Simulation summary

r²SCAN predicts that γ-Zn3(PO4)2 [#14] has an average volume per atom of 12.2 Å^3/atom. In the lab, Zn3(PO4)2 (C2/c) shows a volume of 12.80 Å³/atom (diffraction). GGA-PBEsol gives Sr3LaRuZnO8 [#38] (-1.6% (100) biaxial strain) an average volume per atom of 13.4 Å^3/atom. r²SCAN predicts that BaSr3Cu [#221] has an average volume per atom of 48.0 Å^3/atom. r2SCAN+U gives V4O3F9 [#1] an average volume per atom of 12.5 Å^3/atom. GGA-PBEsol predicts that TaFeRh2 [P4/mmm] has an average volume per atom of 13.7 Å^3/atom. r2SCAN+rVV10 gives TaIn2F8 [#12] an average volume per atom of 15.6 Å^3/atom. r2SCAN+rVV10 gives AgNbS2 [#194] an average volume per atom of 18.9 Å^3/atom. revTPSS predicts that RuCuAl2 [#160] has an average volume per atom of 13.7 Å^3/atom.